Simulation summary

trigonal PbAs₂O₆ [P-31m] by DFT-LDA => volume per atom 12.7 Å³/atom
rhombohedral MgTi₃Ni₄ [R-3m] by r²SCAN (remark: metallic, and in good metals electrons carry most of the heat) => Pugh ratio (K/G) 2.48, vl 5.97 km/s, transverse wave speed cT 3.06 km/s, average acoustic velocity 3.43 km/s, θD 429 K, amorphous limit of the lattice thermal conductivity 1.2 W/m·K
TlBiS₂(01-12)/hexagonal ZnS(10-10) interface by r2SCAN+rVV10 => W_sep 0.59 J/m^2, smallest cross-interface atomic separation 2.29 Å, potential step due to the interface dipole -0.46 eV
μ-Nb₇Co₆, +1.5% [11-20] uniaxial strain by GGA-PBEsol => density of electronic states g(E) within roughly 0.4 eV on either side of the Fermi level 1.074 states/eV per atom, E(ε) − E(0) 2.638 meV/atom, uniaxial stress (tension positive) 4.523 GPa
BaSrGaAl [Amm2] by r²SCAN => orbital-resolved DOS at EF for Ba 5d (eV⁻¹ per Ba atom) 0.85, orbital-resolved DOS at EF for Sr 4d (eV⁻¹ per Sr atom) 0.67, orbital-resolved DOS at EF for Ga 4s (eV⁻¹ per Ga atom) 0.021, orbital-resolved DOS at EF for Ga 4p (eV⁻¹ per Ga atom) 1.04, orbital-resolved DOS at EF for Al 3p (eV⁻¹ per Al atom) 0.93
triclinic C₁₅H₁₃NO₅ [P1] by r2SCAN+rVV10 => formation energy per atom -0.21 eV/atom
rhombohedral Cs₃RbPb₅Po(CO₃)₄F₄ [R3m] by r²SCAN => volume per atom 19.4 Å³/atom
Pu2Pt2In [P4/mbm], (100) surface, 7.6 Å film by r²SCAN (remark: not the ground state) => magnetic moment 2.18 μ_B/atom
monoclinic Y₃Au₂Si₄ [C2/m] by r²SCAN => number of 4d electrons per yttrium atom in filled states 2.1, occupied Y 4d band centre relative to EF -2.63 eV, number of 5d electrons per gold atom in filled states 9.5, occupied Au 5d band centre relative to EF -5.92 eV, number of 3p electrons per silicon atom in filled states 3.1, occupied Si 3p band centre relative to EF -3.55 eV
orthorhombic Pd₅Au₆Sn [Immm] by r²SCAN => unscreened Drude ħω_p 5.25 eV, minimum principal-axis bare plasma energy ħω_p,min 5.18 eV, plasmonic figure of merit −ε′/ε″ at 633 nm 0.59, αs (opaque sample) 33 %, luminous transmittance of a 10 nm thick film 30 %, width of the hyperbolic frequency range 0.00 eV
monoclinic C₂H₃KS₃ [P2₁/c], (001)-oriented surface, S termination above H by r2SCAN+rVV10 => outward relaxation of surface S atoms relative to the slab center -0.26 Å
La4Al2O [I4/mmm], on the lattice of La4In2O by HSE => bulk modulus B0 48 GPa
Cd4Te2SeS [I-42m], interstitial H by HSE => (+/0) charge transition level above the VBM 1.36 eV, (+/0) charge transition level below the CBM 0.01 eV
tetragonal tungsten tetrabromide oxide [I4], V(Br), host decomposition products as atomic reservoirs by r2SCAN+rVV10 with HSE06 band edges (remark: further charges may be stable) => formation energy with the Fermi level at midgap 0.39 eV
orthorhombic Mg₂GeSiN₄ [Pmn2₁] by HSE => formation energy per atom -0.89 eV/atom
sphalerite (zinc monosulfide) by r²SCAN => ε(0) 8.5 [observed: static permittivity = 8.3 (β)]
hexagonal DyGaAl [P6₃/mmc], (10-13)-oriented surface by r²SCAN => WF 3.63 eV
orthorhombic Sm₃Ru [Pnma] by r²SCAN => EFG Vzz (Ru) 5.31 ×10²¹ V/m², ruthenium electric field gradient (EFG) asymmetry parameter 0.79, magnitude of the Ru quadrupole coupling constant 59.0 MHz, highest-frequency Ru NQR line 16.2 MHz
tetragonal Sr₂NiH₄ [I4/mmm] by RPA@r2SCAN => formation energy per atom -0.43 eV/atom
Co4Ni4Rh [I4/mmm] by r²SCAN => g(EF) 0.95 per eV per atom
trigonal caesium bismuth bromide [P-3m1] by r2SCAN+rVV10 => bandgap pressure coefficient αP -129 meV/GPa, calculated bandgap volume deformation potential αV 2.03 eV, calculated volume deformation potential of the minimum direct band gap 1.55 eV, bulk modulus −V(∂P/∂V) 15.8 GPa [observed: bulk modulus = 12 GPa (powder, synchrotron XRD in diamond anvil cell)]
monoclinic TiTaF [Cm] by r2SCAN+rVV10 => calculated band gap 0.00 eV
monoclinic Cr₄Mn [C2/m] by r²SCAN => bulk modulus B0 90 GPa
monoclinic Mg₂MnSc₂S₆ [C2/m] by r²SCAN => electron density-of-states effective mass 0.93 m_e, 300 K effective density of conduction-band states NC 2.3e+19 cm^-3, energy of the next same-spin conduction band above the lowest conduction band 0.32 eV, effective mass (holes) 3.7 m_e, density of states effective mass of holes 4.0 m_e, NV (300 K) 2e+20 cm^-3